DFT results

## Ge2SiO6 (Ibam)
r2SCAN results
density: 3.30 g/cm³
cohesive energy: 5.42 eV/atom

## BeGeSb2 (I-42d)
r²SCAN+rVV10 results
electron density of states mass: 0.45 m_e
effective density of conduction states at 300 K: 7.7e+18 per cm³
distance to the next conduction band: 0.00 eV
hole mass: 0.24 m_e
hole density of states mass: 0.65 m_e
effective density of valence states at 300 K: 1.3e+19 per cm³

## rhombohedral Ca3La2 (No. 166)
r2SCAN results
shear modulus: 11.3 GPa
Young's modulus: 28.6 GPa
Poisson ratio: 0.26
density: 3.17 g/cm³
hydrostatic bulk modulus: 20.2 GPa
universal anisotropy index: 2.6

## cubic LaAgZn2 (No. 225)
rSCAN results
density of states within about 0.2 eV of the Fermi level: 0.401 states/eV per atom
mean Fermi velocity: 4.898 10⁵ m/s

## monoclinic Ba3Au4P2 (No. 12)
r²SCAN+rVV10 results
states at Fermi level with spin-orbit coupling: 0.19 per eV per atom

## monoclinic C10H12BrNO2 (No. 4)
r²SCAN+rVV10 results
electron density of states mass: 7.9 m_e
effective density of conduction states at 300 K: 5.5e+20 per cm³
distance to the next conduction band: 0.00 eV
hole mass: 13 m_e
hole density of states mass: 15 m_e
effective density of valence states at 300 K: 1.4e+21 per cm³

## rhombohedral InTi2C (No. 160)
PBEsol results
calculated band gap: 0.0 eV
experiment: InTi2C (P63/mmc): band gap 0 eV (a metal, no gap)

## tetragonal Cs2PdH4 (No. 136)
r²SCAN+rVV10 results
electron density of states mass: 1.6 m_e
effective density of conduction states at 300 K: 5.1e+19 per cm³
distance to the next conduction band: 0.47 eV
hole mass: 11 m_e
hole density of states mass: 13 m_e
effective density of valence states at 300 K: 1.2e+21 per cm³

## monoclinic BaSr2CdTe4 (No. 10)
PBEsol+D3(BJ) results
remark: doubtful: it includes the strain energy of another functional's geometry
energy of formation: -1.3 eV per atom

## β′-NbRu(101) on a tetragonal MgAs4(103) substrate
r²SCAN+rVV10 results
shortest distance across: 2.43 Å
interface dipole: -0.03 eV

## NiAl2GeO6 (R3), at 300 K
r²SCAN+U results
median free path (heat carriers): 88 nm
median speed (heat carriers): 5.0 km/s
median lifetime (heat carriers): 16 ps

## tetragonal ordered Ga2GeTe0.5Se0.5 (No. 82)
PBEsol+D3 results
energy of formation: -0.2 eV per atom

## orthorhombic RhSbS3 (No. 62), calculated at 300 K
r2SCAN results
median speed (heat carriers along the best direction): 2.0 km/s
median lifetime (heat carriers along the best direction): 11 ps

## MgBeGe2As4 (I-4)
SevenNet-l3i5 (machine-learned potential) results
volume: 23 Å³ per atom

## triclinic CuMgP2O7 (No. 2)
r²SCAN shifted to the HSE06 gap results
refractive index at long wavelengths: 1.65
electronic permittivity: 2.71
refractive index at 589 nm: 1.66
birefringence at long wavelengths: 0.090
birefringence at 589 nm: 0.105
Abbe number: 45

## tetragonal Mn4NiAl5 (No. 123)
r2SCAN results
volume: 13 Å³ per atom

## tetragonal MgBeSn2As4 (No. 82)
r²SCAN+rVV10 results
density: 4.82 g/cm³
energy above competing phases: 23 meV/atom
cohesive energy: 3.41 eV/atom

## monoclinic C12H24MnN6O2S4 (No. 14), pressurized to 2 GPa
r²SCAN+D3(BJ) results
lattice constant a: 10.66 Å
lattice constant b: 6.809 Å
lattice constant c: 13.46 Å
density: 1.695 g/cm³
mean distance to the nearest neighbour: 1.169 Å
shortest distance from S to its first shell of neighbours: 1.609 Å
experiment: C12H24MnN6O2S4 (P21/c): a = 11.189, b = 7.351, c = 13.827 Å (single crystal, 198 K, single-crystal X-ray diffraction, on the paper's own axes)

## trigonal SrNiTeO6 (No. 149)
r²SCAN+U results
rms displacement along one axis at 298 K (Sr): 0.085 Å
rms displacement along one axis at 298 K (Ni): 0.064 Å
rms displacement along one axis at 298 K (Te): 0.063 Å
rms displacement along one axis at 298 K (O): 0.085 Å

## tetragonal Ti5NbFe4 (No. 123)
r2SCAN results
states at the Fermi level per eV per atom of its element (Ti 3d): 0.35
states at the Fermi level per eV per atom of its element (Nb 4d): 0.54
states at the Fermi level per eV per atom of its element (Fe 3d): 0.17

## orthorhombic Ba2CdAs2 (No. 36)
r²SCAN+rVV10 shifted to the HSE06 gap results
calculated onset above band gap: 0.22 eV
onset of direct absorption at 10 per μm: 2.15 eV
direct absorption at 589 nm: 9.0 per μm
efficiency of an ideal solar cell 0.5 μm thick by direct absorption: 26.4 %

## monoclinic C20H8S2 (No. 14)
HSE06 results
calculated least direct gap: 2.44 eV
calculated band gap with spin-orbit coupling: 2.44 eV

## CoNi2 (C2/m)
r2SCAN results
volume: 11 Å³ per atom

## orthorhombic AgBiSF2 (No. 63)
r2SCAN results
energy above hull: 52 meV/atom
cohesive energy: 3.42 eV/atom
density: 6.52 g/cm³
formation energy with spin-orbit coupling: -1.355 eV/atom

## rhombohedral ordered LiTa0.125Nb0.875O3 (No. 146), free carriers (electrons)
r²SCAN+SOC results
Seebeck coefficient at 600 K (doping 1e+18 per cm³): -811 μV/K
Seebeck coefficient at 600 K (doping 1e+19 per cm³): -612 μV/K
Seebeck coefficient at 600 K (doping 1e+20 per cm³): -415 μV/K
Seebeck coefficient at 600 K (doping 1e+21 per cm³): -221 μV/K

## triclinic PdCu47Ge6 (No. 1), (001) surface plane
the study of adsorption in HSE06+D4 (starting from r²SCAN's structures) results
adsorption energy of CO by HSE06+D4: -0.75 eV

## orthorhombic Ca3Cu7Ge4 (No. 44)
r2SCAN results
colour CIELAB (L*): 77
colour CIELAB (a*): 1
colour CIELAB (b*): 0.00
colour CIELAB (C*): 1

## TiZn2 (P-3m1)
PBEsol results
resistivity times mean free path, ρλ (along c): 24.01 10⁻¹⁶ Ω m²

## tetragonal Ba2In2O5 (No. 123)
r2SCAN results
remark: doubtful
hole mass (harmonic mean over directions): 0.827 m_e

## SiO2(001) [P41212] on a cubic CaO(100) substrate
r²SCAN+rVV10 results
work of separation: 2.45 J/m²
shortest distance across: 1.72 Å
interface dipole: 5.30 eV

## orthorhombic PtGe2 (No. 58)
r2SCAN results
resistivity times mean free path along worst axis: 19.8 ×10⁻¹⁶ Ω m²

## ZnSe (R3m)
PBEsol results
remark: without LO-TO splitting
top optical phonon: 227 cm⁻¹
experiment: ZnSe (zinc blende, F-43m): highest zone-centre phonon 205 cm⁻¹ (powder, 300 K, Raman scattering)